Formula  Symmetry  Case  Theory  Remark  Result  measured
PbLiNaGeBr$_{3}$Cl$_{3}$  R3, no. 146  m/n superlattice, m = 1, n = 1  PET-OMat-S (machine-learned potential)  -  volume 30 Å³/atom  -
Sb2(SO4)3  P21/c  interstitial Cu  r2SCAN with HSE06 band edges  -  transition level above valence band (0/-1) 3.99 eV; transition level below conduction band (0/-1) 1.59 eV  -
LiInMn4Rh6  I4/mmm  -  r²SCAN  -  volume 14 Å³/atom  -
PtPd$_{3}$V$_{4}$  Fmm2, no. 42  in the unit cell of Ti$_{4}$Pd$_{3}$Pt  r²SCAN  -  net magnetic moment 0.8 μB/atom  -
Sc$_{2}$Ba$_{3}$O$_{5}$S  P4/mmm, no. 123  -  HSE06  -  calculated least direct gap 3.97 eV; calculated band gap with spin-orbit coupling 3.78 eV  -
BiLaO$_{3}$  R3c, no. 161  -  r²SCAN  -  electron mass (in the ab plane) 1.5 m_e; electron mass (along c) 0.92 m_e  -
ZrNi4Rh  F-43m  -  r²SCAN  -  net magnetic moment 0.3 μB/atom  -
ilmenite-type VCuO$_{3}$  R$\bar{3}$, no. 148  -  r2SCAN+U+rVV10  -  calculated least direct gap 1.10 eV  -
Rh$_{6}$MnHf  P4/mmm, no. 123  -  r²SCAN  -  sizes of spin moments (with spin-orbit coupling, Mn) 3.82 μB  -
SnMg$_{2}$Se$_{3}$  C2/c, no. 15  -  r²SCAN  -  density 4.85 g/cm³; energy above competing phases 80 meV/atom; cohesive energy 3.43 eV/atom  -
Co$_{2}$Y$_{7}$Te$_{2}$  Imm2, no. 44  -  r²SCAN  -  volume 27 Å³/atom  -
ThCeSr$_{2}$P$_{4}$  P2/m, no. 10  -  r2SCAN+rVV10  -  elastic constant (C46) 15.4 GPa  -
InLa$_{2}$Ge$_{2}$  P4/mbm, no. 127  -  r²SCAN  -  plasma energy (a) 2.7 eV; plasma energy (c) 4.0 eV  -
NpO$_{2}$F$_{2}$ (neptunyl fluoride)  -  isolated sheet  r2SCAN+rVV10  doubtful  work function 7.6 eV  -
RhSn2  I4/mcm  -  r²SCAN  -  states at the Fermi level 0.39 per eV per atom  -
Ti$_{2}$Ga$_{2}$O$_{7}$  C2/m, no. 12  -  r²SCAN  -  formation energy -2.7 eV/atom  -
BiCa$_{2}$K$_{3}$O$_{6}$  C2/m, no. 12  -  HSE06  -  calculated least direct gap 3.47 eV; calculated band gap with spin-orbit coupling 3.37 eV; calculated least direct gap with spin-orbit coupling 3.48 eV  -
NpKRb$_{2}$Cl$_{6}$  P2$_{1}$/c, no. 14  -  r2SCAN+U  -  band centre from the valence band top (filled shells, Np 5f) -0.27 eV; electrons per atom (filled shells, Cl 3p) 5.6; band centre from the valence band top (filled shells, Cl 3p) -3.08 eV  -
InScRb$_{2}$Br$_{6}$  R$\bar{3}$, no. 148  -  r²SCAN  -  lowest optical phonon at the zone centre (negative if imaginary) 24.96 cm⁻¹; mean electronic relative permittivity 3.547; long-wavelength refractive index (mean over directions) 1.883  -
NbSrSi$_{2}$O$_{7}$  C2, no. 5  -  r²SCAN  -  magnetisation 0.084 T  -
KHoMo2O8  Pbcn  -  r²SCAN  -  volume 15 Å³/atom  volume 15.24 Å³/atom (273 K, diffraction)
Al$_{3}$Au$_{2}$Ca  C2/m, no. 12  -  r²SCAN  -  field gradient Vzz (Ca) 1.85 ×10²¹ V/m²; field gradient's asymmetry (Ca) 0.05; quadrupole coupling size (Ca) 1.82 MHz; highest NQR line (Ca) 0.391 MHz  -
Sr(PF$_{6}$)$_{2}$ (strontium hexafluorophosphate)  P$\bar{4}$m2, no. 115  -  r2SCAN+rVV10  -  shear modulus 6.2 GPa; Young's modulus 16.6 GPa; Poisson ratio 0.34; density 3.07 g/cm³; hydrostatic bulk modulus 17.6 GPa; universal anisotropy index 2.0  -
Rb$_{2}$CrCl$_{5}$·H$_{2}$O  Pnma, no. 62  -  r2SCAN+U  -  mean Bader basin volume (Rb) 27.6 Å³; mean Bader basin volume (Cr) 8.9 Å³; mean Bader basin volume (O) 17.1 Å³; mean Bader basin volume (H) 2.1 Å³; mean Bader basin volume (Cl) 32.0 Å³  -